Simulation summary

## tetragonal HfTiMnAu (P4mm)
r2SCAN results
volume: 16.2 Å³/atom

## orthorhombic P2O (Pnma)
r2SCAN+D3(BJ) results
remark: doubtful
volume: 14.8 Å³/atom

## tetragonal SrIrSi3 (I4mm)
r2SCAN results
volume: 18.2 Å³/atom

## orthorhombic Au2SbSe3 (Pbcm)
r2SCAN+rVV10 results
volume: 26.9 Å³/atom

## cubic HfTiRuRh (F-43m)
r2SCAN results
volume: 15.8 Å³/atom

## cubic Cs2CdZnF6 (Fm-3m)
r2SCAN results
volume: 16.3 Å³/atom

## Y2Mo3O12 (P-421m)
r2SCAN results
volume: 16.9 Å³/atom
measured: volume = 16.54 Å³/atom (293 K, diffraction)

## LaPdGe2 (Cmcm)
r2SCAN results
volume: 21.2 Å³/atom

## LaRh (Pnma)
r2SCAN results
volume: 23.6 Å³/atom

## rock-salt CaSe
HISS results
volume: 26.2 Å³/atom

## cubic CoNi7 (Fm-3m), ε_biax = -1.5% in the (001) plane
LDA results
volume: 9.9 Å³/atom

## orthorhombic Mo3CrB4 (Imm2)
r2SCAN results
volume: 9.9 Å³/atom

## orthorhombic Pu3HfO7 (Cmcm)
r2SCAN+U results
volume: 14.3 Å³/atom

## monoclinic InGaAlVAs4 (Pm), +0.8% uniaxial deformation along [100]
HSE06 results
volume: 24.6 Å³/atom

## trigonal Ge2Te3 (P-31m)
rev-vdW-DF2 results
volume: 29.5 Å³/atom

## orthorhombic RbLiF2 (Cmcm)
PBEsol results
volume: 15.1 Å³/atom
measured: RbLiF2 (C2/c): volume = 15.92 Å³/atom (diffraction)